{"formula": "cubic rubidium cadmium fluoride", "sg": "Pm-3m, cubic", "case": "positive charge carriers (holes)", "xc": "r2SCAN + spin-orbit coupling", "Seebeck coefficient α for a doping density of 1e+18/cm³ at 900 K [μV K⁻¹]": 787, "Seebeck coefficient α for a doping density of 1e+19/cm³ at 900 K [μV K⁻¹]": 588, "Seebeck coefficient α for a doping density of 1e+20/cm³ at 900 K [μV K⁻¹]": 390, "Seebeck coefficient α for a doping density of 1e+21/cm³ at 900 K [μV K⁻¹]": 191}
{"formula": "NaBaP", "sg": "P-62m", "xc": "GW (G₀W₀@PBEsol)", "calculated bandgap [eV]": 1.52}
{"formula": "orthorhombic Li3Ge2Cl7", "sg": "Cmc21, orthorhombic", "xc": "DFT (r2SCAN)", "atomic volume [Å^3/atom]": 22.5}
{"formula": "tetragonal intermetallic Pd6NiBi", "sg": "P4/mmm, tetragonal", "case": "-1% uniaxial strain along [001]", "xc": "PBEsol+DMFT", "maximum PM-phase persistent d-shell moment [Bohr magnetons]": 0.792, "max. instantaneous d moment [Bohr magnetons]": 1.050}
{"formula": "orthorhombic intermetallic Zr6Co5Ir", "sg": "Cmmm, orthorhombic", "xc": "DFT (r2SCAN)", "Ir magnetic moment [Bohr magnetons]": 0.20}
{"formula": "tetragonal intermetallic NbCuGa2(111) surface", "sg": "P4/mmm, tetragonal", "case": "NbCuGa2-terminated, with NbCuGa2 beneath", "xc": "DFT (r2SCAN)", "isotropic surface stress f (tensile positive) [N/m]": 2.8}
{"formula": "monoclinic Ta3O6N", "sg": "Cm, monoclinic", "case": "N vacancy defect, site 2a at 0.94 0 0.79", "xc": "hybrid DFT (HSE06)", "remark": "further charges may be stable; By its imaginary polar vibration the perfect crystal would distort at 0 K, and these numbers are for the undistorted form", "transition level ε(+3/+2) measured from the VBM [eV]": 2.59, "transition level ε(+3/+2) measured down from the CBM [eV]": 0.74, "transition level ε(+2/+1) measured from the VBM [eV]": 2.79, "transition level ε(+2/+1) measured down from the CBM [eV]": 0.54}
{"formula": "trigonal Sn2Sb2Te4S", "sg": "P-3m1, trigonal", "xc": "hybrid DFT (HSE06)", "calculated E_g^dir [eV]": 0.34, "calculated band-gap energy (incl. SOC) [eV]": 0.08, "calculated min. direct gap (incl. SOC) [eV]": 0.08}
{"formula": "double perovskite barium dysprosium niobate", "case": "O vacancy defect", "xc": "hybrid DFT (HSE06)", "remark": "further charges may be stable; The perfect crystal gains by a distortion that a defect or a carrier set off in another calculation, so it is probably unstable at 0 K, and these numbers are for the undistorted form; 4f levels left out", "transition level ε(+2/+1) measured from the VBM [eV]": 3.49, "transition level ε(+2/+1) measured down from the CBM [eV]": 1.00, "transition level ε(+1/0) measured from the VBM [eV]": 4.15, "transition level ε(+1/0) measured down from the CBM [eV]": 0.34}
{"formula": "tetragonal niobium vanadium oxide (NbV3O10)", "sg": "P-4m2, tetragonal", "xc": "r2SCAN+rVV10", "atomic volume [Å^3/atom]": 12.8}
{"formula": "orthorhombic BeSiN2", "sg": "Pna21", "case": "holes", "xc": "r2SCAN + spin-orbit coupling", "Seebeck coefficient α for a doping density of 1e+18/cm³ at 600 K [μV K⁻¹]": 752, "Seebeck coefficient α for a doping density of 1e+19/cm³ at 600 K [μV K⁻¹]": 554, "Seebeck coefficient α for a doping density of 1e+20/cm³ at 600 K [μV K⁻¹]": 358, "Seebeck coefficient α for a doping density of 1e+21/cm³ at 600 K [μV K⁻¹]": 177}
{"formula": "orthorhombic CdSnSBr2", "sg": "Cmcm, orthorhombic", "xc": "hybrid DFT (HSE06)", "calculated bandgap [eV]": 2.98, "lab value": "CdSnSBr2 (orthorhombic): band gap = 2.72 eV"}
{"formula": "LiLa2AgO2Se2", "sg": "P-4m2", "xc": "r2SCAN+D3(BJ)-ATM", "lowest zone-centre optic mode frequency (negative when imaginary) [cm-1]": 55.81, "direction-averaged optical dielectric constant": 5.999, "directionally averaged long-wavelength refractive index": 2.449}
{"formula": "triclinic Ag2InGaSeTe3", "sg": "P1, triclinic", "case": "at 2 GPa", "xc": "HISS+SOC", "atomic volume [Å^3/atom]": 29.4}
{"formula": "Mg2Ru2Ge", "sg": "P4/mbm", "xc": "DFT (r2SCAN)", "Ru 4d partial density of states at the Fermi level per eV per Ru atom": 0.95, "Ge 4s partial density of states at the Fermi level per eV per Ge atom": 0.007, "Ge 4p partial density of states at the Fermi level per eV per Ge atom": 0.087}
{"formula": "monoclinic intermetallic Li9Sc26Ru18", "sg": "Cm, monoclinic", "xc": "MS2", "total magnetic moment per atom [μB/atom]": 0.00}
{"formula": "rhombohedral rubidium lutetium sulfide (RbLuS2)", "sg": "R-3m, rhombohedral", "xc": "hybrid DFT (HSE06)", "calculated E_g^dir [eV]": 4.12, "calculated band-gap energy (incl. SOC) [eV]": 3.17, "lab value": "RbLuS2 (R-3m): band gap = 4.0 eV (doped, band edge in photoluminescence excitation)"}
{"formula": "monoclinic niobium selenide (Nb3Se4)", "sg": "C2/m, monoclinic", "xc": "DFT (r2SCAN)", "shortest Nb–Se distance [angstrom]": 2.57}
{"formula": "rhombohedral intermetallic Hf3CrCo8", "sg": "R3m, rhombohedral", "xc": "DFT (r2SCAN)", "EFG V_zz (Cr) [×10²¹ V/m²]": 0.37, "EFG asymmetry (Cr)": 0.00, "Cr quadrupolar coupling magnitude [MHz]": 1.35, "highest NQR transition frequency for Cr [MHz]": 0.674}
{"formula": "orthorhombic scandium zirconium phosphide (ScZrP)", "sg": "Pnma, orthorhombic", "xc": "DFT (r2SCAN)", "modulus of rigidity (G) [GPa]": 68, "Young's modulus [GPa]": 171}
{"formula": "orthorhombic ZrGeTe3Se", "sg": "Cmc21, orthorhombic", "xc": "r2SCAN+rVV10", "barycentre of the filled part of the Te 5s band referenced to the valence band edge E_v [eV]": -11.20, "Te 5p PDOS per atom integrated over occupied states": 4.2, "barycentre of the filled part of the Te 5p band referenced to the valence band edge E_v [eV]": -2.82, "Se 4p PDOS per atom integrated over occupied states": 4.4, "barycentre of the filled part of the Se 4p band referenced to the valence band edge E_v [eV]": -2.94}
{"formula": "orthorhombic samarium cobalt germanide (SmCoGe)", "sg": "Pnma, orthorhombic", "xc": "DFT (r2SCAN)", "formation energy [eV per atom]": -0.59}
{"formula": "YTiO3F", "sg": "C2/m", "xc": "DFT (r2SCAN)", "DOS effective mass m_d* of the conduction band [m₀]": 9.4, "300 K effective density of conduction-band states N_C [per cm³]": 7.2e+20, "CB1–CB2 separation [eV]": 0.21, "hole mass [m₀]": 3.9, "hole density-of-states effective mass [m₀]": 12, "effective valence band density of states (300 K) [per cm³]": 1.1e+21}
{"formula": "SrAuZn", "sg": "Pnma", "xc": "DFT (r2SCAN)", "wavelength at the reflectance minimum [nm]": 630, "reflectance at the dip [%]": 51}
{"formula": "orthorhombic intermetallic MnRh3Zn2", "sg": "Cmmm, orthorhombic", "xc": "DFT (r2SCAN)", "calculated bandgap [eV]": 0.00}
{"formula": "AgHgVO4", "sg": "C2", "xc": "r2SCAN + spin-orbit coupling", "intrinsic Seebeck coefficient along the direction of highest electrical conductivity at 900 K [μV K⁻¹]": -54, "Seebeck coefficient α without doping (second most conductive axis, T = 900 K) [μV K⁻¹]": -101, "undoped Seebeck coefficient along the third-best conducting direction at 900 K [μV K⁻¹]": -578}
{"formula": "CsB5O8", "sg": "Pnma", "xc": "DFT (r2SCAN)", "second-order elastic constant C11 [GPa]": 42.4, "second-order elastic constant C12 [GPa]": 6.2, "second-order elastic constant C13 [GPa]": 1.6, "second-order elastic constant C22 [GPa]": 136, "second-order elastic constant C23 [GPa]": 117, "second-order elastic constant C33 [GPa]": 181}
{"formula": "tetragonal copper manganese gallium sulfide (Cu2MnGaS4)", "sg": "I-42m, tetragonal", "xc": "DFT (r2SCAN)", "formation energy [eV per atom]": -0.71}
{"formula": "monoclinic mercury zinc selenide (HgZn2Se3)", "sg": "Cc, monoclinic", "case": "Se self-interstitial", "xc": "r2SCAN+rVV10 with HSE06 band edges", "transition level ε(+2/+1) measured from the VBM [eV]": 0.03, "transition level ε(+2/+1) measured down from the CBM [eV]": 1.41, "transition level ε(+1/0) measured from the VBM [eV]": 0.38, "transition level ε(+1/0) measured down from the CBM [eV]": 1.06}
{"formula": "cubic manganese niobium silicide (Mn2NbSi)", "sg": "Fm-3m, cubic", "xc": "DFT (r2SCAN)", "absolute DOS spin polarization at E_F [%]": 2}
{"formula": "tetragonal triniobium aluminide(120) surface", "sg": "P42/n, tetragonal", "xc": "DFT (r2SCAN)", "work function φ [eV]": 4.31}
{"formula": "CsCl-type LuHg", "sg": "Pm-3m, cubic", "xc": "DFT (r2SCAN)", "median phonon energy weighted by contribution to the resistivity at 77 K [meV]": 6.4}